DFT results

When PtIrCl₈ [C222] is calculated with r2SCAN+rVV10, the net magnetic moment is 0.00 μB per atom.
We ran r²SCAN on CaC2 [I4/mmm] and found that its density is 2.23 g/cm³ and its cohesive energy is 5.91 eV/atom. In experiments on CaC2 (I4/mmm), the density is 2.22 g/cm³ (specific gravity).
We ran PBEsol on HfSiC₂ [P3m1] and found that its lattice constant a is 3.357 Å, its lattice constant c is 5.312 Å, its density is 7.387 g/cm³, its mean distance to the nearest neighbour is 1.945 Å, its shortest distance from C to its first shell of neighbours is 1.852 Å and its longest distance from C to its first shell of neighbours is 2.224 Å.
When TiOS [P2₁3] is calculated with PET-OMAD-S (machine-learned potential), the shear modulus (Hill average) is 55.51 GPa, the Young's modulus (Hill average) is 148.4 GPa, the elastic constant C11 is 234.3 GPa, the elastic constant C12 is 109.4 GPa, the elastic constant C44 is 51.31 GPa and the Poisson's ratio (Hill average) is 0.336.
We ran PBEsol on Si: silicon with 1 Pd and 2 H added, and 1 Si removed, in charge state −1, structure 0c2fb2 and found that its energy from the start is -1.94 eV.
We ran r²SCAN on ordered Zr₀.₅Ti₀.₅Nb₃ [R3̄m] and found that its volume is 18.4 Å³ per atom.
When FeB3O6 [P63/m] is calculated with r2SCAN+U, the lead of parallel spins over the best other order is -1 meV per magnetic atom.
We ran HSEsol on HfZrSi2O8 [I-4m2] and found that its calculated band gap is 6.59 eV.
We ran PET-MAD-S 1.6 (machine-learned potential) on L11 PtCu [R3̄m] ((0001)-plane biaxial strain: +1%) and found that its lowest optical phonon at the zone centre (negative if imaginary) is 121.7 cm⁻¹.
We ran PBEsol on ordered In₀.₅Al₀.₅N [R3m] ((0001)-plane biaxial strain: +1%) and found that its volume is 13.0 Å³ per atom.
We ran r²SCAN on the (001) surface plane of fcc Ti (film thickness 8.1 Å) and found that its density of states within about 0.2 eV of the Fermi level is 1.613 states/eV per atom.
We ran r²SCAN on DyH₂ [Fm3̄m] and found that its density is 7.86 g/cm³ and its states at Fermi level is 0.21 per eV per atom. Experiment gives DyH2 (Fm-3m) a density of 7.76 g/cm³ (fluorite).
We ran PBE on BiRuO₃ [R3c] and found that its density of states within about 0.2 eV of the Fermi level is 0.696 states/eV per atom, its shear modulus (Hill average) is 51.84 GPa, its Young's modulus (Hill average) is 138.5 GPa, its elastic constant C11 is 264.6 GPa, its elastic constant C12 is 186.5 GPa and its elastic constant C13 is 97.18 GPa.
When CaY3Si8 [P-4m2] is calculated with r²SCAN, the net magnetic moment is 0.00 μB per atom.
We ran HSE03 on a 2D slab of SnZnSe₂ (remark: doubtful) and found that its electron affinity is 4.83 eV.
We ran LDA on Bi₃SbS₃Te₃ [R3m] (+2% strain along the [11̄00] axis, no transverse cell relaxation) and found that its energy relative to the unstrained cell is 3.243 meV/atom and its uniaxial stress, positive in tension is 1.799 GPa.
When the (100) surface of TaNbO5 [Pmn21] (3.9 Å film) is calculated with PBEsol, the surface electron affinity is 3.96 eV.
When Pt2Si3 [P63/mmc] is calculated with r²SCAN, the density is 9.91 g/cm³, the energy above competing phases is 17 meV/atom, the cohesive energy is 5.61 eV/atom and the states at Fermi level is 0.24 per eV per atom.
We ran r2SCANh on ZnGaBS4 [I-4] and found that its calculated band gap is 3.03 eV.
We ran PBEsol on tetragonal LaC₂ and found that its volume is 16.5 Å³ per atom. In experiments on LaC2 (I4/mmm), the volume is 16.95 Å³/atom (diffraction).
We ran r2SCAN+rVV10 on Ba₂CuO₂Br [R3m] and found that its formation energy is -2.04 eV per atom.
We ran PBEsol on TaWMoC₂ [R3m] and found that its elastic constant C33 is 486.0 GPa, its elastic constant C44 is 130.2 GPa, its Drude plasma energy (mean over directions) is 4.610 eV, its Drude plasma energy (in the basal plane) is 4.771 eV, its Drude plasma energy (along c) is 4.269 eV and its resistivity times mean free path, ρλ (mean over directions) is 11.02 10⁻¹⁶ Ω m².
When K₄Zn₄BiP₃ [Pmm2] is calculated with r²SCAN, the density is 3.75 g/cm³, the energy above competing phases is 37 meV/atom and the cohesive energy is 2.31 eV/atom.
We ran r²SCAN on Fe₂(SO₄)₃ [R3̄] and found that its density is 3.02 g/cm³, its energy above competing phases is -175 meV/atom and its cohesive energy is 4.58 eV/atom. When it is measured, the density is 3.097 g/cm³.
When the (112̄0) surface plane of Al₃InAsSb₃ [R3m] (film thickness 8.7 Å) is calculated with HSEsol, the calculated smallest direct gap is 0.995 eV.
We ran r²SCAN on B1 ScAs and found that its net magnetic moment is 0.00 μB per atom.
We ran r²SCAN on Dy₂TeS₂ [P3̄m1] (remark: 4f moments left out) and found that its net magnetic moment is 0.00 μB per atom.
We ran PBEsol on α-GeTe and found that its lowest optical phonon at the zone centre (negative if imaginary) is 73.20 cm⁻¹.
When Li5GaSe4 [P-42m] is calculated with HSEsol, the formation energy is -1.23 eV per atom.
When the Ba impurity in Al₃Ga₃₃N₃₆ is calculated with HSE06 with charge correction, and PBE+U band edges corrected to HSE06, the level above the valence edge is 1.369 eV.
When Fe₃As [P6₃/mmc] is calculated with r²SCAN, the volume is 12.6 Å³ per atom.
When GeC [R3̄m] is calculated with LDA, the calculated smallest direct gap is 1.845 eV.